Ca2Au3Al2 (space group No. 63) | DFT (r2SCAN) | shear modulus G 22.4 GPa | E 61.4 GPa | Poisson's ratio (μ) 0.37 | crystal density 8.06 g cm⁻³ | B 79.8 GPa | universal elastic anisotropy index 4.7
ZrNi4As2 (space group No. 136) | DFT (r2SCAN) | number of electrons in occupied 4p states per As atom 3.8 | centroid of the occupied As 4p PDOS (EF = 0) -5.21 eV
In4Sn (space group No. 12) | DFT (r2SCAN) | number of electrons in occupied 5s states per In atom 1.3 | centroid of the occupied In 5s PDOS (EF = 0) -4.48 eV | number of electrons in occupied 5p states per In atom 1.7 | centroid of the occupied In 5p PDOS (EF = 0) -3.69 eV | number of electrons in occupied 5s states per Sn atom 1.6 | centroid of the occupied Sn 5s PDOS (EF = 0) -6.50 eV
holmium orthovanadate (HoVO4) (space group No. 141) | PBE0 (remark: 4f levels left out) | calculated bandgap 5.35 eV [experiment: band gap = 3.79 eV (optical absorption)]